DFT results

* N2O6Zn [R3, #146]: r2SCAN+rVV10 shifted to the HSE06 gap static refractive index n(0) 1.76, electronic part of the relative permittivity (ε_el) 3.10, index of refraction at 589 nm 1.79, birefringence Δn at long wavelengths 0.389, optical anisotropy Δn (589 nm) 0.421, Abbe's number 32
* CuMg4Rh [P4/mmm, #123]: DFT-r2SCAN DOS(E_F) 0.27 per eV per atom
* CaO6Sr2Te [Fm-3m, #225]: DFT-r2SCAN conduction-band density-of-states effective mass 0.43 m0, N_C (300 K) 7.2e+18 cm^-3, CB1–CB2 separation 1.37 eV, hole effective mass 2.3 m0, valence band DOS mass 6.6 m0, valence-band effective DOS at 300 K 4.2e+20 cm^-3
* BaTe [P63/mmc]: r2SCAN+rVV10 volume per atom 42.9 Å³ per atom; vs observed: BaTe (Fm-3m): volume 42.62 Å³/atom (diffraction)
* MnS2 [C2/m, #12]: r2SCAN+rVV10 E above hull 0.0 meV per atom, cohesive energy per atom 4.00 eV per atom, theoretical density 3.57 g/cm3; vs observed: MnS2 (hauerite, Pa-3): density 3.5 g/cm³ (specific gravity of mineral)
* L12 GeNi3 [Pm-3m, #221], under 9 GPa: PBEsol+DMFT maximum PM-phase persistent d-shell moment 0.073 Bohr magnetons, largest equal-time local magnetic moment of any d shell 0.997 Bohr magnetons, quasiparticle mass enhancement 1/Z 1.506
* CaCuFS [P4/nmm, #129], holes in the valence band: r2SCAN with spin–orbit coupling 600 K Seebeck coefficient when doped to 1e+18 carriers per cubic centimeter 735 μV/K, 600 K Seebeck coefficient when doped to 1e+19 carriers per cubic centimeter 536 μV/K, 600 K Seebeck coefficient when doped to 1e+20 carriers per cubic centimeter 338 μV/K, 600 K Seebeck coefficient when doped to 1e+21 carriers per cubic centimeter 143 μV/K
* Nb2O5(111) covered by Re(0001): r2SCAN+rVV10 interfacial spacing d 1.76 Å
* Ti3Mn2Co [P4/mmm]: DFT-r2SCAN reflection dip wavelength λ_dip 560 nm, reflectivity at the bottom of the spectral dip 52 %
* O8Pa3Pu [Pm-3m, #221]: r2SCAN+U volume-normalized absorption cross section of a small nanosphere in water (400–700 nm) 6.8 μm²/μm³, volume-normalized absorption cross section of a small nanosphere in water (700–1350 nm) 13 μm²/μm³
* CdMgSe2 [Pmc2_1, #26]: r2SCAN+rVV10 electron effective mass along the c axis 0.17 m0, electron effective mass along [100] 0.18 m0, electron effective mass along [010] 0.19 m0
* AcAsO2Zr [Cmcm, #63]: DFT-r2SCAN principal component of the electric field gradient at the arsenic site -10.4 ×10²¹ V/m², size of the As NMR quadrupolar coupling C_Q 78.1 MHz, highest zero-field quadrupole resonance frequency of the As nuclei 39.1 MHz, principal component of the electric field gradient at the oxygen site -1.86 ×10²¹ V/m², asymmetry parameter η of the O EFG tensor 0.28